N<sub>2</sub>W (Fd-3m) by LC-ωPBE -> theoretical width of the largest electronic gap close to E<sub>F</sub> 6.169 eV, theoretical energy of the lowest unoccupied state relative to the highest occupied state 6.169 eV
double perovskite La<sub>2</sub>LiO<sub>6</sub>Re, neutral oxygen monovacancy (site 2 of 3), 40-site supercell by HSE06 hybrid DFT -> theoretical width of the largest electronic gap close to E<sub>F</sub> 1.146 eV, theoretical energy of the lowest unoccupied state relative to the highest occupied state 1.146 eV, net spin magnetization integrated over the cell 10 μB, maximum spin magnetic moment on a single atom 1.643 μB
wurtzite-derived Mg<sub>2</sub>N<sub>3</sub>P, substitutional manganese impurity at the magnesium site, site fraction 1/16 by HSE06 hybrid DFT -> theoretical width of the largest electronic gap close to E<sub>F</sub> 4.356 eV, theoretical energy of the lowest unoccupied state relative to the highest occupied state 4.356 eV, net spin magnetization integrated over the cell 5 μB, maximum spin magnetic moment on a single atom 4.224 μB; vs experimental value: undoped Mg2N3P (Cmc21): band gap 5.0 eV (powder, diffuse reflectance)
PtTe<sub>2</sub> (Pa-3) by PBE0 (remark: doubtful) -> theoretical width of the largest electronic gap close to E<sub>F</sub> 0.631 eV, theoretical energy of the lowest unoccupied state relative to the highest occupied state 0.631 eV; vs experimental value: PtTe2 (layered 1T, P-3m1): band gap 0.5 eV (monolayer, scanning tunneling spectroscopy)
ordered In<sub>0.75</sub>Ga<sub>0.25</sub>P (I2<sub>1</sub>2<sub>1</sub>2<sub>1</sub>) by r2SCAN meta-GGA -> theoretical width of the largest electronic gap close to E<sub>F</sub> 1.333 eV, theoretical energy of the lowest unoccupied state relative to the highest occupied state 1.333 eV; vs experimental value: In0.75Ga0.25P (P63mc): band gap 1.6 eV (nanostructure, 10 K, photoluminescence assigned to band-to-band emission)
LaNa<sub>5</sub>O<sub>16</sub>W<sub>4</sub> (I4<sub>1</sub>/a), substitutional mercury impurity at the sodium site (6-fold site), site fraction 1/10 by HSE06 hybrid DFT -> theoretical width of the largest electronic gap close to E<sub>F</sub> 2.783 eV, theoretical energy of the lowest unoccupied state relative to the highest occupied state 1.318 eV, net spin magnetization integrated over the cell 1 μB, maximum spin magnetic moment on a single atom 0.313 μB
HNaSeZn (R-3m), neutral sodium antisite on the zinc site, 32-site supercell by HSE06 hybrid DFT -> theoretical width of the largest electronic gap close to E<sub>F</sub> 3.282 eV, theoretical energy of the lowest unoccupied state relative to the highest occupied state 0.000 eV
HK<sub>2</sub>RbTe (P4/mmm) by revPBE0 -> theoretical width of the largest electronic gap close to E<sub>F</sub> 4.104 eV, theoretical energy of the lowest unoccupied state relative to the highest occupied state 4.104 eV
HfS<sub>3</sub> (P2<sub>1</sub>/m) by r²SCAN0 -> theoretical width of the largest electronic gap close to E<sub>F</sub> 2.875 eV, theoretical energy of the lowest unoccupied state relative to the highest occupied state 2.875 eV; vs experimental value: optical gap 1.95 eV (ZrSe3 type, diffuse reflectance spectroscopy)
MgCdZn2O4 (P-42m) by vdW-DF3-opt1 -> theoretical width of the largest electronic gap close to E<sub>F</sub> 0.804 eV, theoretical energy of the lowest unoccupied state relative to the highest occupied state 0.804 eV
AlLiP<sub>2</sub>S<sub>6</sub>, sheet by optB88-vdW -> theoretical width of the largest electronic gap close to E<sub>F</sub> 2.932 eV, theoretical energy of the lowest unoccupied state relative to the highest occupied state 2.932 eV
PdPtS<sub>4</sub> (C2/m), substitutional chlorine impurity at the sulfur site (next to 2 Pd and 1 Pt), site fraction 1/24 by HSE06+D3(BJ) -> theoretical width of the largest electronic gap close to E<sub>F</sub> 0.504 eV, theoretical energy of the lowest unoccupied state relative to the highest occupied state 0.323 eV, net spin magnetization integrated over the cell 1 μB, maximum spin magnetic moment on a single atom 0.241 μB
Al<sub>3</sub>Ga<sub>3</sub>N<sub>7</sub>Sc (Cm), substitutional phosphorus impurity at the nitrogen site (site 3 of 7), site fraction 1/21 by DFT (PBEsol) -> theoretical width of the largest electronic gap close to E<sub>F</sub> 2.207 eV, theoretical energy of the lowest unoccupied state relative to the highest occupied state 2.207 eV
Al<sub>3</sub>In<sub>2</sub>N<sub>8</sub>Sc<sub>3</sub> (P3m1) by optB88-vdW -> theoretical width of the largest electronic gap close to E<sub>F</sub> 1.493 eV, theoretical energy of the lowest unoccupied state relative to the highest occupied state 1.493 eV
Br<sub>6</sub>KNa<sub>2</sub>Sc (R3), substitutional titanium impurity at the scandium site, site fraction 1/4 by DFT (PBEsol) (remark: doubtful) -> theoretical width of the largest electronic gap close to E<sub>F</sub> 2.370 eV
scheelite-type CaO<sub>4</sub>Se, neutral oxygen monovacancy, 24-site supercell by r2SCAN meta-GGA -> theoretical width of the largest electronic gap close to E<sub>F</sub> 3.652 eV, theoretical energy of the lowest unoccupied state relative to the highest occupied state 3.652 eV
Ga6PAs4Sb (Cm), neutral Ga vacancy (site 1 of 6), 36-atom cell by HSE06 hybrid DFT -> theoretical width of the largest electronic gap close to E<sub>F</sub> 0.303 eV, theoretical energy of the lowest unoccupied state relative to the highest occupied state 0.000 eV
BiCrF<sub>6</sub> (R-3), neutral bismuth antisite on the chromium site, 32-site supercell by r²SCAN-L -> theoretical width of the largest electronic gap close to E<sub>F</sub> 2.615 eV, theoretical energy of the lowest unoccupied state relative to the highest occupied state 2.615 eV
AgInO<sub>8</sub>Se<sub>2</sub> (C2/m) by HSE06 hybrid DFT -> theoretical width of the largest electronic gap close to E<sub>F</sub> 3.070 eV, theoretical energy of the lowest unoccupied state relative to the highest occupied state 3.070 eV
MgO (P3m1) by PBEsol+D3(BJ) -> theoretical width of the largest electronic gap close to E<sub>F</sub> 3.479 eV, theoretical energy of the lowest unoccupied state relative to the highest occupied state 3.479 eV; vs experimental value: MgO (Fm-3m): band gap 7.77 eV (reflectance)
MgN<sub>8</sub>Sc<sub>6</sub>Sn (P-42m), substitutional bismuth impurity at the tin site, site fraction 1/4 by HSE06 hybrid DFT -> theoretical width of the largest electronic gap close to E<sub>F</sub> 1.084 eV, theoretical energy of the lowest unoccupied state relative to the highest occupied state 0.895 eV, net spin magnetization integrated over the cell 1 μB, maximum spin magnetic moment on a single atom 0.177 μB
AgCsMgSe<sub>2</sub> (C2/m), neutral selenium monovacancy, 30-site supercell by DFT (PBEsol) -> theoretical width of the largest electronic gap close to E<sub>F</sub> 1.568 eV, theoretical energy of the lowest unoccupied state relative to the highest occupied state 1.568 eV
Ge<sub>4</sub>N<sub>8</sub>SiSn (I-4), neutral germanium monovacancy, 28-site supercell by TM (remark: doubtful) -> theoretical width of the largest electronic gap close to E<sub>F</sub> 0.680 eV
ordered In<sub>0.25</sub>Al<sub>0.75</sub>P (Pc), neutral aluminum antisite on the indium site, 32-site supercell by HSE12 -> theoretical width of the largest electronic gap close to E<sub>F</sub> 2.825 eV, theoretical energy of the lowest unoccupied state relative to the highest occupied state 2.825 eV
ilmenite O<sub>3</sub>SnZn by rVV10 -> theoretical width of the largest electronic gap close to E<sub>F</sub> 1.482 eV, theoretical energy of the lowest unoccupied state relative to the highest occupied state 1.482 eV; vs experimental value: optical gap 3.7 eV (at an unstated temperature, by optical absorption)
ZnBi2MnO6 (R3), neutral Zn-on-Bi antisite (site 1 of 2), 30-atom cell by DFT (PBEsol) (remark: doubtful) -> theoretical width of the largest electronic gap close to E<sub>F</sub> 0.892 eV
Ca2AsH (Cmcm) by SCAN+rVV10 -> theoretical width of the largest electronic gap close to E<sub>F</sub> 1.375 eV, theoretical energy of the lowest unoccupied state relative to the highest occupied state 1.375 eV
GeSe<sub>2</sub> (I-42d), substitutional bismuth impurity at the selenium site, site fraction 1/32 by r²SCANh -> theoretical width of the largest electronic gap close to E<sub>F</sub> 1.506 eV, theoretical energy of the lowest unoccupied state relative to the highest occupied state 1.506 eV, net spin magnetization integrated over the cell 1 μB, maximum spin magnetic moment on a single atom 0.374 μB; vs experimental value: undoped GeSe2 (amorphous): optical gap 2.18 eV (298 K, Tauc gap)
CuHfScSe<sub>4</sub> (Imma), substitutional cobalt impurity at the copper site, site fraction 1/4 by SCAN0 (remark: doubtful: the moment doesn't fit the electron count, so bands are partly filled on this k-mesh) -> theoretical width of the largest electronic gap close to E<sub>F</sub> 0.889 eV, theoretical energy of the lowest unoccupied state relative to the highest occupied state 0.000 eV, net spin magnetization integrated over the cell 2.5 μB, maximum spin magnetic moment on a single atom 2.415 μB
Ge<sub>4</sub>S<sub>3</sub>Se<sub>5</sub>Sn<sub>4</sub> (Pm) by TM -> theoretical width of the largest electronic gap close to E<sub>F</sub> 0.903 eV, theoretical energy of the lowest unoccupied state relative to the highest occupied state 0.903 eV
Ba<sub>2</sub>BiNbO<sub>6</sub> (C2/m), substitutional zinc impurity at the bismuth site, site fraction 1/4 by HSE06 hybrid DFT -> theoretical width of the largest electronic gap close to E<sub>F</sub> 2.873 eV, theoretical energy of the lowest unoccupied state relative to the highest occupied state 0.000 eV; vs experimental value: Ba2BiNbO6 (double perovskite, R-3): band gap 2.8 eV (film, 300 K, UV-vis-NIR absorption)
CuAu-ordered CuInS<sub>2</sub> (P-4m2), substitutional niobium impurity at the indium site, site fraction 1/8 by HISS -> theoretical width of the largest electronic gap close to E<sub>F</sub> 1.154 eV, theoretical energy of the lowest unoccupied state relative to the highest occupied state 0.858 eV; vs experimental value: undoped CuInS2 (chalcopyrite, I-42d): band gap 1.55 eV (single crystal, optical absorption)